Calculated properties

compound & space group & functional & result & measured \\
\hline
Cu3 Mg2 Rh1 & R$\bar{3}$m & r2SCAN & ρλ product along the least favorable axis 12.7 ×10⁻¹⁶ Ω m² & - \\
La3 Mg1 Zn4 & R$\bar{3}$m & r2SCAN & La 5d orbital occupancy per atom 3.0; occupied La 5d band centre relative to E$_F$ -1.71 eV; La 4f orbital occupancy per atom 0.2; occupied La 4f band centre relative to E$_F$ -1.04 eV; Zn 3d orbital occupancy per atom 9.9; occupied Zn 3d band centre relative to E$_F$ -7.28 eV & - \\
Br1 Cs1 F6 & R$\bar{3}$m & PBEsol & cell volume per atom 19.0 Å^3/atom & Br1 Cs1 F6 (R-3): volume = 17.48 Å³/atom (diffraction) \\
LiGdP4O12 & C2/c & r2SCAN & magnetic polarization J 0.36 T & - \\